[GGA-PBEsol] ZnCdMg₂O₄ (#47): lowest optical phonon at the zone centre (negative if imaginary) = 120.2 cm⁻¹
[r²SCAN] ZrIr2Zn (P4/mmm): lowest optical phonon at the zone centre (negative if imaginary) = 121.5 cm⁻¹
[PET-OMat-S (machine-learned potential)] D019 GaFe₃, +0.8% uniaxial strain along [0001]: lowest optical phonon at the zone centre (negative if imaginary) = 127.5 cm⁻¹
[HSE] Ga₅P₄Sb (#119), on the lattice of Ga5As4Sb: lowest optical phonon at the zone centre (negative if imaginary) = 61.15 cm⁻¹
[Stillinger-Weber (force field)] CdZn3S3Se (R3m): lowest optical phonon at the zone centre (negative if imaginary) = 59.40 cm⁻¹
[HSE] In₃HfN₄ (#221), +1.6% biaxial strain in the (110) plane: lowest optical phonon at the zone centre (negative if imaginary) = 67.83 cm⁻¹
[PET-OMat-S+D3(BJ) (machine-learned potential)] Bi₃AsS₃Te₃ (#6): lowest optical phonon at the zone centre (negative if imaginary) = -98.88 cm⁻¹
[HSE] ZnNaCl₃ (#148), on the lattice of NaMnCl3: lowest optical phonon at the zone centre (negative if imaginary) = 57.53 cm⁻¹
[r²SCAN] GaCu₂Zr (#225), -1.5% uniaxial strain along [111]: lowest optical phonon at the zone centre (negative if imaginary) = 136.9 cm⁻¹
[rVV10] ZrSn2S4Se2 (P3m1), -3% uniaxial strain along [11-20]: lowest optical phonon at the zone centre (negative if imaginary) = 20.63 cm⁻¹
[MACE-MPA-0 (machine-learned potential)] Ti₂SrC₂ (#139): lowest optical phonon at the zone centre (negative if imaginary) = 24.96 cm⁻¹
[rev-vdW-DF2] WTaS₃Te (#156): lowest optical phonon at the zone centre (negative if imaginary) = 16.09 cm⁻¹
[PET-OMat-S (machine-learned potential)] VCuO₃ (#63): lowest optical phonon at the zone centre (negative if imaginary) = -488.3 cm⁻¹
[r²SCAN] Bi₆La₃SbAs₂ (#12), +0.5% biaxial strain in the (010) plane: lowest optical phonon at the zone centre (negative if imaginary) = 17.65 cm⁻¹
[GGA-PBEsol] alpha-SnS, -2.4% biaxial strain in the (010) plane (remark: doubtful: it relaxed to a cell whose proportions differ from the given one's by over 8%): lowest optical phonon at the zone centre (negative if imaginary) = 40.28 cm⁻¹, mean lattice thermal conductivity at 300 K = 2.343 W/(m K), mean lattice thermal conductivity at 300 K with a single isotope of each element = 2.380 W/(m K) [expt.: unstrained SnS (Pnma): thermal conductivity 2.42 W/(m K) (single crystal, 300 K, light flash and DSC)]
[EAM (force field)] Al₃NiW₂ (#166), -3% uniaxial strain along [0001] (remark: doubtful: it relaxed to a cell whose proportions differ from the given one's by over 8%): lowest optical phonon at the zone centre (negative if imaginary) = 57.08 cm⁻¹
[HISS] RhAu (#187): lowest optical phonon at the zone centre (negative if imaginary) = 75.27 cm⁻¹
[rVV10] Sn₂Zr₂S₇Se (#6): lowest optical phonon at the zone centre (negative if imaginary) = 35.05 cm⁻¹
[r²SCAN] Li₃Cs₂H₅ (#12): lowest optical phonon at the zone centre (negative if imaginary) = -113.2 cm⁻¹, mean electronic relative permittivity = 3.191, long-wavelength refractive index (mean over directions) = 1.786
[MACE-MPA-0 (machine-learned potential)] La4SnSe3 (I4/mmm), +1.6% uniaxial strain along [100]: lowest optical phonon at the zone centre (negative if imaginary) = 60.75 cm⁻¹
[GGA-PBEsol] Ba₄SSe₃ (#166): lowest optical phonon at the zone centre (negative if imaginary) = 49.94 cm⁻¹, mean electronic relative permittivity = 5.378, long-wavelength refractive index (mean over directions) = 2.319, birefringence (extraordinary less ordinary index) = -0.002
[PET-OMAD-S (machine-learned potential)] CdIn4Bi4S (R3m): lowest optical phonon at the zone centre (negative if imaginary) = 17.12 cm⁻¹
[EAM (force field)] χ-Co₃W, -3% biaxial strain in the (10-10) plane: lowest optical phonon at the zone centre (negative if imaginary) = 69.85 cm⁻¹
[r²SCAN] MgB2GeN4 (I-42m), at 8 GPa: lowest optical phonon at the zone centre (negative if imaginary) = 329.9 cm⁻¹, mean electronic relative permittivity = 4.966, long-wavelength refractive index (mean over directions) = 2.228, birefringence (extraordinary less ordinary index) = 0.097